DFT results

* AgAlGeO4 (space group I-4, no. 82): r²SCAN heat capacity at constant volume (50 K) 31.5 J/(mol K), heat capacity at constant volume (100 K) 60.9 J/(mol K), heat capacity at constant volume (200 K) 101.5 J/(mol K), heat capacity at constant volume (298 K) 126.7 J/(mol K), heat capacity at constant volume (600 K) 157.5 J/(mol K), heat capacity at constant volume (1000 K) 168.0 J/(mol K)
* DyMoO4Cl (space group C2/m, no. 12): r²SCAN heat capacity at constant volume (50 K) 34.3 J/(mol K), heat capacity at constant volume (100 K) 77.0 J/(mol K), heat capacity at constant volume (200 K) 118.3 J/(mol K), heat capacity at constant volume (298 K) 137.2 J/(mol K), heat capacity at constant volume (600 K) 161.0 J/(mol K), heat capacity at constant volume (1000 K) 169.4 J/(mol K)
* Y4OsBr4 (space group C2/c, no. 15): r2SCAN+rVV10 heat capacity at constant volume (50 K) 90.9 J/(mol K), heat capacity at constant volume (100 K) 169.2 J/(mol K), heat capacity at constant volume (200 K) 207.9 J/(mol K), heat capacity at constant volume (298 K) 216.9 J/(mol K), heat capacity at constant volume (600 K) 222.3 J/(mol K), heat capacity at constant volume (1000 K) 224.1 J/(mol K)
* YInSeS (space group R3m, no. 160): r2SCAN+rVV10 heat capacity at constant volume (50 K) 43.6 J/(mol K), heat capacity at constant volume (100 K) 72.4 J/(mol K), heat capacity at constant volume (200 K) 90.8 J/(mol K), heat capacity at constant volume (298 K) 95.6 J/(mol K), heat capacity at constant volume (600 K) 98.8 J/(mol K), heat capacity at constant volume (1000 K) 99.2 J/(mol K)
* Ag2FeGeS4 (space group I-4, no. 82): r²SCAN heat capacity at constant volume (50 K) 64.0 J/(mol K), heat capacity at constant volume (100 K) 114.4 J/(mol K), heat capacity at constant volume (200 K) 164.8 J/(mol K), heat capacity at constant volume (298 K) 182.4 J/(mol K), heat capacity at constant volume (600 K) 195.2 J/(mol K), heat capacity at constant volume (1000 K) 197.6 J/(mol K)
* Na5Gd4Si4O16F (space group I-4, no. 82): r²SCAN heat capacity at constant volume (50 K) 102 J/(mol K), heat capacity at constant volume (100 K) 270 J/(mol K), heat capacity at constant volume (200 K) 459 J/(mol K), heat capacity at constant volume (298 K) 558 J/(mol K), heat capacity at constant volume (600 K) 681 J/(mol K), heat capacity at constant volume (1000 K) 720 J/(mol K)
* BaYAgTe2S (space group Cmcm, no. 63): r2SCAN+rVV10 heat capacity at constant volume (50 K) 71.4 J/(mol K), heat capacity at constant volume (100 K) 116.4 J/(mol K), heat capacity at constant volume (200 K) 139.2 J/(mol K), heat capacity at constant volume (298 K) 144.6 J/(mol K), heat capacity at constant volume (600 K) 148.2 J/(mol K), heat capacity at constant volume (1000 K) 149.4 J/(mol K)
* BaYGe4N7 (space group P6_3mc, no. 186): r²SCAN heat capacity at constant volume (50 K) 40 J/(mol K), heat capacity at constant volume (100 K) 103 J/(mol K), heat capacity at constant volume (200 K) 185 J/(mol K), heat capacity at constant volume (298 K) 234 J/(mol K), heat capacity at constant volume (600 K) 294 J/(mol K), heat capacity at constant volume (1000 K) 312 J/(mol K)
* PbErCuSe3 (space group Pnma, no. 62): r²SCAN heat capacity at constant volume (50 K) 73.8 J/(mol K), heat capacity at constant volume (100 K) 118.8 J/(mol K), heat capacity at constant volume (200 K) 140.4 J/(mol K), heat capacity at constant volume (298 K) 145.2 J/(mol K), heat capacity at constant volume (600 K) 148.8 J/(mol K), heat capacity at constant volume (1000 K) 149.4 J/(mol K)
* ordered SnSe0.25S0.75 (space group Pm, no. 6): r2SCAN+rVV10 heat capacity at constant volume (50 K) 20.6 J/(mol K), heat capacity at constant volume (100 K) 35.4 J/(mol K), heat capacity at constant volume (200 K) 45.2 J/(mol K), heat capacity at constant volume (298 K) 47.6 J/(mol K), heat capacity at constant volume (600 K) 49.4 J/(mol K), heat capacity at constant volume (1000 K) 49.6 J/(mol K)
* BiSbS3 (space group Pnma): r2SCAN+rVV10 heat capacity at constant volume (50 K) 43.5 J/(mol K), heat capacity at constant volume (100 K) 80.0 J/(mol K), heat capacity at constant volume (200 K) 109.0 J/(mol K), heat capacity at constant volume (298 K) 117.0 J/(mol K), heat capacity at constant volume (600 K) 122.5 J/(mol K), heat capacity at constant volume (1000 K) 124.0 J/(mol K)
* pyrite-type nickel diphosphide (NiP2): r²SCAN heat capacity at constant volume (50 K) 3.9 J/(mol K), heat capacity at constant volume (100 K) 21.6 J/(mol K), heat capacity at constant volume (200 K) 50.1 J/(mol K), heat capacity at constant volume (298 K) 61.8 J/(mol K), heat capacity at constant volume (600 K) 71.1 J/(mol K), heat capacity at constant volume (1000 K) 73.5 J/(mol K) [measured: heat capacity 66.96 J/(mol K) (cubic pyrite type, ceramic, 303.64 K, calorimetry with 4He cooling)]
* Ag6SiO4(SO4) (space group I4_1/amd, no. 141): r²SCAN heat capacity at constant volume (50 K) 109 J/(mol K), heat capacity at constant volume (100 K) 186 J/(mol K), heat capacity at constant volume (200 K) 261 J/(mol K), heat capacity at constant volume (298 K) 306 J/(mol K), heat capacity at constant volume (600 K) 365 J/(mol K), heat capacity at constant volume (1000 K) 386 J/(mol K)
* ZnCoAl4O8 (space group F-43m, no. 216): r2SCAN+U heat capacity at constant volume (50 K) 13 J/(mol K), heat capacity at constant volume (100 K) 59 J/(mol K), heat capacity at constant volume (200 K) 165 J/(mol K), heat capacity at constant volume (298 K) 235 J/(mol K), heat capacity at constant volume (600 K) 314 J/(mol K), heat capacity at constant volume (1000 K) 336 J/(mol K)
* Mg6HfS8 (space group Fm-3m, no. 225): r²SCAN heat capacity at constant volume (50 K) 56 J/(mol K), heat capacity at constant volume (100 K) 178 J/(mol K), heat capacity at constant volume (200 K) 300 J/(mol K), heat capacity at constant volume (298 K) 338 J/(mol K), heat capacity at constant volume (600 K) 364 J/(mol K), heat capacity at constant volume (1000 K) 370 J/(mol K)
* γ-aluminum hydride (AlH3): r²SCAN heat capacity at constant volume (50 K) 3.2 J/(mol K), heat capacity at constant volume (100 K) 11.2 J/(mol K), heat capacity at constant volume (200 K) 26.4 J/(mol K), heat capacity at constant volume (298 K) 39.2 J/(mol K), heat capacity at constant volume (600 K) 66.8 J/(mol K), heat capacity at constant volume (1000 K) 83.6 J/(mol K) [measured: AlH3 (hexagonal, R-3c): heat capacity 9.61 cal/(mol K) (298.15 K, calorimetry)]